DFT results

compound	symmetry	system	experiment	theory	remark	result
HgBaSe2	Pmc21, #26	substitutional Li impurity at the Hg site, site 2b at 0.5 0.14 0.51	-	r2SCAN+rVV10 with HSE06 band edges	-	unpaired electron count at charge +1 0.00; unpaired electron count at charge 0 1; unpaired electron count at charge -1 0.00
ScBr2I	C2/m, #12	substitutional Y impurity at the Sc site, 1 in 8	-	r2SCAN+D3(BJ)	-	substitution energy E_sub -0.7 eV
IrZrMg2	Fm-3m, #225	-	-	r2SCAN, for the best-conducting or the mean polarisation	above a zero of ε1 at 0.65 eV that is too damped to count	Epl of the lowest plasmon mode (best-conducting or average polarization) 8.81 eV
AuNb7	P4/mmm, #123	neutral Au-on-Nb antisite defect (site 2 of 3), 32-atom cell, Au-rich	-	PET-OMat-S (machine-learned potential)	-	defect formation enthalpy ΔHf 0.1 eV
Ga2SeS2	Imm2	-	-	HSE06 + spin-orbit coupling	-	Sa (undoped, 900 K) -117 uV/K; Seebeck coefficient Sb of the undoped material at 900 K -878 uV/K; thermoelectric power of the undoped crystal parallel to the c axis at 900 K -903 uV/K
B2 caesium auride	-	n-type carriers	-	HSE06 + spin-orbit coupling	-	thermopower S with 1e+18 carriers/cm³ at 900 K -571 uV/K; thermopower S with 1e+19 carriers/cm³ at 900 K -375 uV/K; thermopower S with 1e+20 carriers/cm³ at 900 K -189 uV/K; thermopower S with 1e+21 carriers/cm³ at 900 K -67 uV/K
hexagonal perovskite barium nickel trioxide	-	substitutional N impurity at the O site	-	r2SCAN with HSE06 band edges	-	zero-phonon line for hole capture in charge state -1 2.55 eV; E_rel (h⁺ capture at q = -1) 0.55 eV; average vibrational quantum for hole capture by a center of charge -1 45 meV; S (Huang–Rhys, lower bound) for h⁺ capture at q = -1 12.1; classical hole capture barrier from the configuration coordinate diagram (initial charge -1) 1.84 eV; vertical emission energy for radiative hole capture by the -1 state 2.01 eV
Pt4Ba2GeAs3	P-4m2, #115	-	-	DFT-r2SCAN	-	density of states at the Fermi level 0.55 per eV per atom
ordered Mg0.25Zn0.75SnAs2	P1, #1	-	-	DFT-r2SCAN	-	mean atomic volume 26 A^3/atom
paratellurite (tellurium(IV) oxide)	-	-	electronic permittivity = 5.38 (alpha, tetragonal paratellurite, single crystal, along c, 300 K, FT-IR reflectance)	DFT-r2SCAN	-	frequency of the strongest Raman-active phonon 641 1/cm; Raman peak area percent (strongest line) 29; Raman efficiency dS/dΩ of the most intense line 1300 ×10⁻⁹ per cm per sr; total Raman efficiency S_tot 4700 ×10⁻⁹ per cm per sr; orientationally averaged clamped-ion permittivity 5.01
rock-salt gallium mononitride	-	+1.5% biaxial strain in the (110) plane	-	DFT-PBEsol	-	elastic strain energy 6.729 meV per atom; direction-averaged in-plane stress σip (positive for tension) 7.642 GPa
InBiSrBaO6	F-43m, #216	-	-	r2SCAN + spin-orbit coupling	-	valence-band spin-splitting energy 0.00 meV; conduction-band spin splitting 0.00 meV